r²SCAN+rVV10 gives 2H-niobium ditelluride in P6_3/mmc an interlayer sliding barrier of 2.01 meV/Å² and a barrier height for layer gliding (at the higher-barrier gap where there are two) of 2.01 meV/Å².
r2SCAN predicts that Ruddlesden-Popper F7K3Zn2 has a wavenumber ν̃ of the most intense IR line of 195 1/cm, an integrated IR intensity (strongest peak) of 686 km/mol, a total infrared intensity of 2283 km/mol and a maximum polar LO phonon wavenumber of 484 1/cm.
MACE-MPA-0 (machine-learned potential) predicts that NiPd2Sn4 in R-3m (remark: without LO-TO splitting) has a highest-frequency Γ mode without LO–TO splitting of 200 1/cm.
r²SCAN+rVV10 predicts that C13H17BO3 in P-1 has a rigidity modulus of 3.6 GPa, an elastic modulus of 9.4 GPa, a Poisson's ratio of 0.32, a ρ_calc of 1.26 g/cm³, a K of 8.3 GPa and a universal anisotropy index A^U of 5.5.
r2SCAN predicts that Ba2Cu4Ge3Sn in P-4m2 has a σ_abs/V for a small spherical nanoparticle in water at λ = 400–700 nm of 22 μm²/μm³ and a σ_abs/V for a small spherical nanoparticle in water at λ = 700–1350 nm of 7.3 μm²/μm³.
r²SCAN+U shifted to the HSE06 gap predicts that F6NiRe in R-3 has an index of refraction at 589 nm for light polarized perpendicular to the c-axis of 1.64 and a refractive index at 589 nm for light polarized along c of 1.66.
r²SCAN+rVV10 shifted to the HSE06 gap predicts that C3H13Cl2N3OPt in P-1 has a refractive index at 589 nm in a direction 12° from the b axis of 1.71, a refractive index n at 38° from [100] (λ = 589 nm) of 1.76 and a refractive index at 46° from [001] at a wavelength of 589 nm of 1.83.
r²SCAN+U gives Ba8O22V7(001) surface in C2/m (outermost layer Ba, subsurface O) (remark: The ionisation energy lies outside the usual range, so it may be wrong) a surface energy of 0.54 J m⁻².
r²SCAN with spin–orbit coupling gives BCl2H4KZn in P2_1/m a spin splitting ΔE_VB of 0.00 meV, a valence-band spin-splitting strength α_v of 0.00 eV Å, a CB spin splitting of 0.00 meV and a spin-splitting parameter α of the conduction band of 0.00 eV Å.
MACE-MPA-0 (machine-learned potential) gives I6RbSbZn in P312 an incompressibility of 9 GPa.
r²SCAN with HSE06 band edges gives a chlorine atom occupying an oxygen lattice site in K2NiF4-type dicalcium silicate (site 4e, (x, y, z) = (0, 0, 0.16), μ limit with the lowest defect E_form) (remark: further charges may be stable) a formation energy at the VBM for charge state 0 of 5.36 eV.
HSE06 gives Br2FNd in R3m (remark: 4f levels left out) a calculated smallest direct band-gap energy E_g,dir of 4.92 eV.
SCAN gives HfMo4O16Zr in C2 (biaxial ε_∥ = +1%, (001) plane) an onset energy of strong light absorption (abs. coeff. 10/μm) of 3.647 eV, an optical reflectance for 589 nm light of 17.40 %, a refractive index at a wavelength of 589 nm of 2.431, an optical constant k at λ = 589 nm of 0.000, a refractive index at a wavelength of 193 nm of 2.076 and an optical constant k at λ = 193 nm of 1.172.
r2SCAN gives a random substitutional alloy of LuV0.5P0.5O4 in I4_1/amd a mean atomic volume of 12.1 Å³ per atom.
r2SCAN predicts that InMg2Pt5 in Pbam has an absorptive part of the interband relative permittivity at 3 eV of 12 and an absorptive part of the interband relative permittivity at 5 eV of 6.5.
r2SCAN gives Nb4TaZn in P4/mmm an enthalpy of formation of -0.03 eV atom⁻¹.
r2SCAN gives LiO2 in Pbca a mean atomic volume of 9.6 Å³ per atom. In experiments on LiO2 (Fm-3m), the volume is 8.59 Å³/atom (diffraction).
r²SCAN+U gives K2Cu3ZrF12 in C2 an enthalpy of formation of -2.74 eV atom⁻¹.
HSE06+D3(BJ) gives AuSI in P-1 a calculated VBM–CBM gap of 0.77 eV.
r²SCAN+rVV10 shifted to the HSE06 gap predicts that FRbSeTl2 in P2_1/m has a calculated onset energy in excess of the band gap E_g of 0.14 eV, a direct optical absorption onset E_onset at 10 μm⁻¹ of 2.27 eV, an α_direct at λ = 589 nm of 3.5 per μm and an ideal solar cell efficiency η (thickness L = 0.5 μm, direct absorption) of 27.2 %.
r2SCAN gives Ti5V in Amm2 a rigidity modulus of 37.7 GPa, an elastic modulus of 101 GPa, a Poisson's ratio of 0.34, a ρ_calc of 4.72 g/cm³, a K of 106 GPa and a universal anisotropy index A^U of 0.54.
r²SCAN with HSE06 band edges gives a nitrogen atom occupying an oxygen lattice site in CaTi2O4-type magnesium aluminate (position 4a, x/a = 0, y/b = 0, z/c = 0) (remark: further charges may be stable) a (0/1-) thermodynamic transition level above the valence band edge of 2.43 eV and a (0/1-) thermodynamic transition level below the conduction band edge of 4.69 eV.
r2SCAN gives PtV in P4/mmm a 1D u_rms(V) at 298 K of 0.063 Å and a 1D u_rms(Pt) at 298 K of 0.058 Å.
r²SCAN with spin–orbit coupling gives holes in chalcopyrite CuGaSe2 in I-42d (remark: The undoped crystal's own electrons and holes change the coefficient by 10 μV/K or more up to 10¹⁸ per cm³ at 600 K and up to 10¹⁹ at 900 K, and the second set's often at heavier doping and lower temperature too. Those values, of which some even have their sign reversed, hang on the gap, and on giving electrons and holes the same relaxation time. r2SCAN usually makes a gap too narrow. HSE06 gives these bands a gap of 1.30 eV) a (S²σ/τ)_max at T = 300 K of 13 ×10¹⁰ W/(m K² s), a (S²σ/τ)_max at T = 600 K of 41 ×10¹⁰ W/(m K² s) and a (S²σ/τ)_max at T = 900 K of 66 ×10¹⁰ W/(m K² s).
r²SCAN+rVV10 gives C14H14O2Se in P-1 an energy above hull (E_hull) of 218 meV per atom, a cohesive energy of 4.90 eV atom⁻¹ and a ρ_calc of 1.59 g/cm³.
HSE06 gives RaCeMn2O5 in P4/mmm a calculated VBM–CBM gap of 0.00 eV.
r2SCAN gives strontium lutetium oxide in Pnma an enthalpy of formation of -3.63 eV atom⁻¹.
r2SCAN gives AuGa3Mg3Pd2 in P-62m an electronic density of states N(E_F) with SO coupling of 0.29 per eV per atom.
HSE06 gives LiPd2Zn in Fm-3m a calculated VBM–CBM gap of 0.00 eV.
PBEsol predicts that orthorhombic bismuth metasilicate in Cmc2_1 (biaxial ε_∥ = -1%, (100) plane) (remark: without LO-TO splitting) has a highest-frequency Γ mode without LO–TO splitting of 1011 1/cm.
r2SCAN gives Ga2NiTm in Cmcm a rigidity modulus of 61.9 GPa, an elastic modulus of 156 GPa, a Poisson's ratio of 0.26, a ρ_calc of 9.27 g/cm³, a K of 107 GPa and a universal anisotropy index A^U of 0.69.
r2SCAN predicts that MnRh2Zn in Fm-3m has an absorptive part of the interband relative permittivity at 3 eV of 15 and an absorptive part of the interband relative permittivity at 5 eV of 8.1.